Computed values

Within DFT-r2SCAN, W₄TaTi₃ (Cmm2) is found to have an average DOS within approximately ±0.2 eV of the Fermi level of 1.131 states/eV per atom.
LaNiZn3 (Cmcm) was studied in DFT-r2SCAN (remark: metallic, and in good metals electrons carry most of the heat), where its ratio of bulk modulus to shear modulus equals 4.46, its longitudinal sound velocity equals 3.82 km/s, its transverse acoustic velocity equals 1.59 km/s, its mean sound velocity vm equals 1.80 km/s, its Debye temperature equals 204 K and its minimal lattice thermal conductivity (k_min) equals 0.56 W/mK.
Within r2SCAN+U, FeCaO₂Cl (C2/m) is found to have a C11 of 137 GPa, a C12 of 69.9 GPa, a C13 of 44.0 GPa, a C22 of 133 GPa, a C23 of 51.9 GPa and a C33 of 86.0 GPa.
Within DFT-r2SCAN, NiHf₄C₂ (Cmcm) is found to have an absorption cross section per unit volume of a small sphere in water from 400 to 700 nm of 18 μm²/μm³ and an absorption cross section per unit volume of a small sphere in water from 700 to 1350 nm of 6.0 μm²/μm³.
Within DFT-r2SCAN, Cl on S's site next to a vacancy of S in zinc-blende ZnS (F-43m) (remark: the host may rearrange around Cl_S–v_S(0); the host may rearrange around Cl_S–v_S(-1)) is found to have a (0/-1) CTL above the VBM of 2.15 eV.
Ag₃Zr₄ (I4/mmm) was studied in DFT-r2SCAN, where its C11 equals 160 GPa, its C12 equals 77.2 GPa, its C13 equals 101 GPa, its C33 equals 126 GPa, its C44 equals 71.3 GPa and its C66 equals 51.9 GPa.
Within r2SCAN+rVV10, BiAgBaS₃ (P2₁/m) is found to have an effective mass of electrons along the crystallographic b axis of 0.19 m_0, a conduction-band effective mass at 4° from the a axis of 0.60 m_0 and an effective electron mass at 4° to the ab-plane normal of 9.8 m_0.
Sc₃Li₃SiS₈ (R3̄m) was studied in r2SCAN+SOC, where its valence-band spin splitting equals 0.00 meV, its coefficient α of the SOC-induced valence-band spin splitting equals 0.00 eV Å, its conduction-band spin splitting equals 0.00 meV and its conduction-band spin-splitting constant α equals 0.00 eV Å.
Within DFT-r2SCAN, Zn₆Ca₂Sr (P6/mmm) is found to have a Re(ε) at 633 nm of -14 and an imaginary dielectric function ε2(633 nm) of 6.6.
hexagonal NdPO₄ was studied in DFT-r2SCAN, where its mass-specific isochoric heat capacity at 298 K equals 0.421 J/(g K).
SnCdYb (P6̄2m) was studied in DFT-r2SCAN, where its C11 equals 87.6 GPa, its C12 equals 32.0 GPa, its C13 equals 36.4 GPa, its C33 equals 90.7 GPa and its C44 equals 37.3 GPa.
Within DFT-PBEsol, AlWTiC (P3̄m1) is found to have a heat of formation of -0.43 eV atom⁻¹.
Within MACE-MPA-0 (machine-learned potential), Ni₂PtCo₃Mn₂ (Pmm2) is found to have a Hill shear modulus of 94.31 GPa, a Young's modulus E in the Hill approximation of 240.5 GPa, a polycrystalline Poisson's ratio ν (Hill average) of 0.275, a longitudinal sound speed in the polycrystalline material of 5.459 km/s, an aggregate shear-wave velocity VS of 3.041 km/s and an elastic Debye temperature θD of 438.0 K.
Sn₂Pd₅La₂ (P4/mmm) was studied in DFT-r2SCAN, where its absorption cross section per unit volume of a small sphere in water from 400 to 700 nm equals 19 μm²/μm³ and its absorption cross section per unit volume of a small sphere in water from 700 to 1350 nm equals 5.7 μm²/μm³.
Within r2SCAN+rVV10, C₉H₉F₃N₄O₄ (P1̄) is found to have a number of electrons in occupied 2p states per N atom of 3.3, a mean energy of the filled nitrogen 2p states measured from the valence band edge of -5.37 eV, a number of electrons in occupied 2p states per F atom of 5.2 and a mean energy of the filled fluorine 2p states measured from the valence band edge of -6.01 eV.
cubic GaP(110) covered by cubic YP(100) was studied in r2SCAN+rVV10, where its shortest film–substrate distance equals 2.22 Å and its interface dipole equals -0.574 eV.
tetragonal Cu₃YBa₂O₆ was studied in r2SCAN+U, where its bulk modulus equals 107 GPa. In the lab, Cu3YBa2O6 (P4/mmm) shows a bulk modulus of 125 GPa (tetragonal, high-pressure X-ray diffraction).
Fe₃K₆Br₁₄ (P1) was studied in r2SCAN+U+rVV10, where its nearest-neighbour bond length d(Fe–Br) equals 2.35 Å and its nearest-neighbour bond length d(K–Br) equals 3.17 Å.
In₂ZnTe₂Se₂ (C2) was studied in r2SCAN and r2SCAN+rVV10, where its highest longitudinal-optic (LO) polar mode frequency equals 217 cm-1.
Within DFT-r2SCAN, Ga₅Zn₄Ag (C2/m) is found to have an average Bader charge of Ag of -0.27 e, an average Bader charge of Zn of 0.05 e and an average Bader charge of Ga of 0.02 e.
C9H7N5 (P-1) (at 1.5 GPa) was studied in GW (G₀W₀@r2SCAN), where its calculated lowest direct bandgap equals 6.053 eV.
Within DFT-r2SCAN, BaPdGe3 (I4mm) (at 2 GPa) is found to have a lattice parameter a of 4.551 Å, a c of 10.27 Å, a density of 7.209 g cm⁻³, a mean nearest-neighbour distance of 2.711 Å, a shortest Ba–neighbor distance in the first coordination shell of 3.394 Å and a distance from Ba to its farthest first-shell neighbor of 3.639 Å. As measured, BaPdGe3 (I4mm) at ambient pressure has a = 4.551 Å (single crystal, single-crystal X-ray diffraction).
Au₄CaSb (F4̄3m) was studied in DFT-r2SCAN, where its bare Drude plasma energy equals 3.62 eV, its lowest plasmon excitation energy equals 11.06 eV, its interband absorption edge equals 0.49 eV, its solar absorptance of an opaque sample equals 45 %, its light transmittance τv of a 10 nm layer equals 21 % and its mean imaginary part of the interband dielectric function from 800 to 2500 nm equals 24.
Ni on Zn's site in Zn3BeS4 (I-42m) (site 2a at 0 0 0) was studied in r2SCAN with HSE06 band edges, where its E_ZPL (hole capture, initial charge -1) equals 2.32 eV, its Franck-Condon shift dFC for capture of a hole by a center of charge -1 equals 0.30 eV, its avg. phonon energy (h⁺ capture at q = -1) equals 39 meV, its Huang–Rhys factor (lower bound) for hole capture in the -1 charge state equals 7.6, its classical NMP hole-capture barrier (initial charge state -1) equals 3.43 eV and its peak photon energy emitted if hole capture by the -1 charge state is radiative equals 2.02 eV.
Al₂PtSr (Cmcm) was studied in DFT-r2SCAN, where its absorption cross section per unit volume of a small sphere in water from 400 to 700 nm equals 28 μm²/μm³ and its absorption cross section per unit volume of a small sphere in water from 700 to 1350 nm equals 7.0 μm²/μm³.
Within r2SCAN+rVV10, Cs₂SbCl₆ (I4₁/amd) is found to have an average Bader charge of Cs of 0.88 e, an average Bader charge of Sb of 1.96 e and an average Bader charge of Cl of -0.62 e.
Within PBE0, hexagonal Li₂O₂ (P6₃/mmc) is found to have a calculated energy gap of 5.46 eV. Measurements on it find an optical gap of 3.0 eV (powder, 295 K, UV/Vis diffuse reflectance).
Within DFT-r2SCAN, CePdAl (P-62m) is found to have a number of electrons in occupied 3p states per Al atom of 2.1 and a mean energy of the filled aluminum 3p states measured from the Fermi level of -2.32 eV.
Within DFT-HSE06, W_Hf-Mg_Hf in ZrHfO₄ (Pc) (long-range-ordered alloy) is found to have a (-2/-3) CTL above the VBM of 4.93 eV and a (-2/-3) CTL below the CBM of 0.65 eV.
Zn₂Cu₅Sc (P4/mmm) was studied in DFT-r2SCAN, where its worst-axis resistivity scaling figure of merit ρ0 × λ equals 9.63 ×10⁻¹⁶ Ω m².
V₄MnCu₃O₁₄ (P1) was studied in r2SCAN+U, where its V/N equals 13.5 Å³/atom.
Within DFT-r2SCAN, Mn₃WSc₂ (C2/m) is found to have an electronic DOS at the Fermi energy of 0.91 per eV per atom.